H has a first ionization potential of 13.60 eV.

The first ionization potential of the He atom is 24.59 eV.

The first ionization potential of Li is 5.39 eV.

Tables give the first ionization potential of Be as 9.32 eV.

B's first ionization potential is 8.30 eV.

The measured first ionization potential of C is 11.26 eV.

For N, the first ionization potential is 14.53 eV.

The first ionization potential of O is 13.62 eV.

In the gas phase, F has a first ionization potential of 17.42 eV as a free atom.

The first ionization potential of the Ne atom is 21.56 eV.